Simulation summary

| Compound | Symmetry | Case | experimental value | Functional | Result |
|---|---|---|---|---|---|
| cubic perovskite CsHgF3 | - | - | - | DFT-PBE | calculated smallest direct band-gap energy Eg,dir 2.45 eV |
| AgAuCl4 | P2_1/c | - | - | rev-vdW-DF2 | mass density 5.15 g/cm3; energy above the convex hull of competing phases 29 meV/atom |
| Li4Cu2NiO5 | C2/m | - | - | DFT (r2SCAN) | volume per atom 8.8 Å³ per atom |
| Sr3HfTi2O9 | P4/mmm | at 12 GPa | - | DFT-PBE | electron effective mass m* 0.61 m0 |
| PtCu3 | Pm-3m | - | - | EAM (force field) | volume per atom 11.8 Å³ per atom |
| Hf3Ta2C5 | Immm | - | - | DFT-PBEsol | density of electronic states g(E) within roughly 0.4 eV on either side of the Fermi level 0.247 states/eV per atom |
| CrSeI | F-43m | - | - | r2SCAN+rVV10 | volume per atom 26.9 Å³ per atom |
| Nb-doped MoS2 (10^19.4 cm⁻³) grown at 1100 °C with an anion share of 0.9 | - | - | - | HSE06 with charged-cell correction | thermal ionisation energy of the acceptor 0.167 eV |
| ordered Ga1.5Al0.5O3 | R3 | - | Ga1.5Al0.5O3 (alloy, monoclinic beta, C2/m): band gap = 5.15 eV (film, XPS energy loss onset) | DFT-PBEsol | calculated widest gap in the density of states around EF 2.960 eV; calculated occupied-unoccupied gap 2.960 eV |
| SeO2 | Pbcm | - | - | hybrid DFT (HSE06) | calculated E_gap 4.49 eV |
| zincblende CdS | F-43m | - | band gap = 2.42 eV (sphalerite, 298 K) | GLLB-SC | calculated E_gap 2.36 eV |
| KI | Pm-3m | - | KI (Fm-3m): band gap = 6.34 eV | GW (G0W0@PBE) | calculated minimum vertical band gap 5.543 eV |
| TlCdCl3 | Pnma | - | - | DFT (r2SCAN) | magnetization M 0.00 μB per atom |
| GaGe2Br7 | P-1 | - | - | r2SCAN+D4 | calculated smallest direct band-gap energy Eg,dir 2.94 eV |
| 3R-MoSSe | - | sheet, 2 layers | - | PET-OMAD-S+D3(BJ) (machine-learned potential) | energy of cleavage 0.93 J m⁻² |
| CaAu5 | F-43m | - | - | DFT-PBEsol | logarithmically averaged phonon energy ħω_log 5.2 meV; clean-limit London penetration depth 53 nm; intrinsic coherence length ξ0 4410 nm; λ⟨ω²⟩ 24 meV² |